tetragonal Hf2Pd9Sn (P4/mmm) | r²SCAN | Hf 5d partial density of states at the Fermi level per eV per Hf atom: 0.17 | Pd 4d partial density of states at the Fermi level per eV per Pd atom: 0.064 | Sn 5s partial density of states at the Fermi level per eV per Sn atom: 0.024 | Sn 5p partial density of states at the Fermi level per eV per Sn atom: 0.46
orthorhombic Sr2BN2Cl (Pnma) | r2SCAN shifted to the HSE06 gap | direct absorption onset at α = 1 μm⁻¹: 4.85 eV | calculated onset energy in excess of the band gap E_g: 0.95 eV | direct absorption onset at α = 10 μm⁻¹: 4.97 eV | α_dir(589 nm): 0.00 per μm | photovoltaic efficiency limit of a 0.5 μm film from direct optical transitions: 0.0 %
LiGaS2 (Pna21), temperature: 300 | HSE06 | largest eigenvalue of the κ_l tensor at 300 K (HSE06 + BTE): 13.53 W m⁻¹ K⁻¹ | Tr(κ_L)/3 of the isotope-pure crystal at 300 K from the phonon Boltzmann equation with HSE06: 12.33 W m⁻¹ K⁻¹ | four-phonon scattering fraction for heat-carrying phonons at 300 K (BTE, HSE06): 11.1 % | phonon mean-free-path at a normalised accumulated thermal conductivity of 0.5 at 300 K (Peierls–Boltzmann equation, HSE06): 103.1 nm | lattice thermal conductivity along the a axis at 300 K from the Boltzmann transport equation with HSE06: 11.82 W m⁻¹ K⁻¹ | κ_ph,b (300 K, HSE06 BTE): 10.76 W m⁻¹ K⁻¹; vs experiment: thermal conductivity = 9.11 W/(m K) (along b, at 296.7 K, by the laser flash method, on a single crystal)
orthorhombic Mn2B2Sn (Cmmm) | mBEEF | calculated bandgap: 0.00 eV